Calculated properties

Crystal & Symmetry & Case & Theory & Remark & Result & expt. \\
\hline
nickel tantalate (NiTa$_2$O$_6$) & P4$_2$/mnm & - & DFT-PBEsol & - & largest on-site spin moment 1.560 μ_B & ordered moment = 1.6 μB (for Ni, 1.5 K, neutron powder diffraction) \\
CrSnO$_2$ & P6$_3$/mmc & moments aligned in the same direction & DFT-r2SCAN & - & largest on-site spin moment 2.757 μ_B & - \\
Ba$_3$CaFe$_2$O$_9$ & P-3m1 & - & BLYP & - & largest on-site spin moment 2.181 μ_B & - \\
RbFeGaF$_6$ & P312 & under +1.2% shear between [0001] and [1-100] & DFT-r2SCAN & - & largest on-site spin moment 3.591 μ_B; shearing stress 0.141 GPa & - \\
Ga2CrTeO8 & Cmmm & biaxial ε∥ = +1.2%, (001) plane & DFT-HSE06 & - & largest on-site spin moment 2.123 μ_B & - \\
AgMn$_2$GaTe$_4$ & I-42m & fixed AgZn$_2$GaTe$_4$ cell & DFT-HSE06 & - & largest on-site spin moment 4.604 μ_B & - \\
K2PuCl6 & C2/m & - & LDA+U+SOC & - & largest on-site spin moment 3.681 μ_B; highest atom-resolved orbital moment m$_L$ in absolute value 4.301 μ_B & - \\
CoSnCl$_5$F & P1 & under 0.5 GPa pressure & PBEsol+U & - & largest on-site spin moment 2.703 μ_B & - \\
CoAgGaSe$_2$S & P1 & - & DFT-r2SCAN & not the ground state & largest on-site spin moment 2.409 μ_B & - \\
Ag$_2$MnCr$_2$S$_6$(010) & C2/m & thickness t = 10.2 Å & DFT (LDA) & - & largest on-site spin moment 3.165 μ_B & - \\
IrNiO4 & P2/c & (001) surface, 10.0 Å film & DFT-HSE06 & - & largest on-site spin moment 1.601 μ_B & - \\
KSc$_2$FeO$_6$ & R-3 & fixed KLa$_2$FeO$_6$ cell & DFT-r2SCAN & - & largest on-site spin moment 2.444 μ_B & - \\
MnPb$_3$O$_8$ & R-3m & - & BEEF-vdW & doubtful: it relaxed to a cell whose proportions differ from the given one's by over 8% & largest on-site spin moment 2.847 μ_B; 50th-percentile optical transition energy 3.523 eV & - \\
silver chromium thiophosphate (AgCrP$_2$S$_6$) & P2/c & - & DFT (LDA) & not the ground state & largest on-site spin moment 2.804 μ_B & - \\
chromium thiochloride (CrSCl) & Pmmn & sheet, 1-layer & LDA+U & - & largest on-site spin moment 3.115 μ_B & - \\
Ba$_2$SrMn$_2$O$_8$ & R-3m & - & DFT-r2SCAN & - & largest on-site spin moment 1.538 μ_B & - \\
Ba$_3$NiO$_4$ & R-3c & -1% uniaxial deformation along [0001] & DFT-r2SCAN & - & largest on-site spin moment 1.368 μ_B; ΔE vs. the undeformed cell 0.615 meV atom⁻¹; uniaxial tensile stress (negative in compression) -0.859 GPa & - \\
MnZnF$_4$ & Pnc2 & - & r2SCAN+rVV10 & not the ground state & largest on-site spin moment 4.411 μ_B & - \\
Gd2MoO6 & I-42m & - & PBEsol+SOC & - & largest on-site spin moment 6.742 μ_B; highest atom-resolved orbital moment m$_L$ in absolute value 0.017 μ_B & - \\
NiCO5 & P1 & spins up-down-up-down & LDA+U & - & largest on-site spin moment 1.456 μ_B; relative energy E$_{rel}$ (ferromagnetic start = 0) 1.484 meV per Ni atom & - \\
RbH3Cu2S2O10 & C2/m & - & DFT-HSE06 & not the ground state & largest on-site spin moment 0.780 μ_B & - \\
tritin tetraoxide (Sn$_3$O$_4$) & P2$_1$/c & gallium-for-tin substitution (3-fold site), 1-in-12 replacement & DFT-HSE06 & doubtful: differences from other cells or methods may come from unequal k-meshes, smearings or other settings & largest on-site spin moment 0.087 μ_B & - \\
Cu$_4$P$_2$O$_9$ & Pnma & fixed Ni$_4$P$_2$O$_9$ cell & r2SCAN+rVV10 & - & largest on-site spin moment 0.734 μ_B & - \\
Mn$_3$S$_2$Te & P6$_3$mc & - & DFT-HSE06 & - & largest on-site spin moment 4.568 μ_B & - \\